The electron affinity of nitrogen is not positive, as its atom forms no stable anion. What is the electron affinity of argon? It is zero or negative, since the atom doesn't bind an extra electron. For sulfur, the electron affinity is 200 kJ/mol. Xenon has no positive electron affinity: its atomic anion is unbound.